Simulation summary

## GaMnNi$_6$ (P4/mmm, no. 123), under uniaxial strain of -1.6% in the [001] direction
PBEsol+DMFT results
largest lasting moment of a d shell in the paramagnet: 3.249 μB
largest instantaneous moment of a d shell: 3.482 μB

## Ag$_6$InSr$_{12}$ (Im$\bar{3}$, no. 204)
DFT (r2SCAN) results
permittivity at 633 nm (ε1): -5.9
permittivity at 633 nm (ε2): 12

## PPdS (Pbcn, no. 60)
r2SCAN+rVV10 results
shear modulus: 32.6 GPa
Young's modulus: 84.7 GPa
Poisson ratio: 0.30
density: 5.18 g/cm³
hydrostatic bulk modulus: 51.9 GPa
universal anisotropy index: 11
experiment: density 5.23 g/cm³ (single crystal, from lattice constants, X-ray diffraction)

## Ca$_3$O$_6$W (P2$_1$/c, no. 14)
r2SCAN+D4 results
formation energy: -3.09 eV per atom
experiment: formation enthalpy -2930 kJ/mol (298 K, thermochemical tables)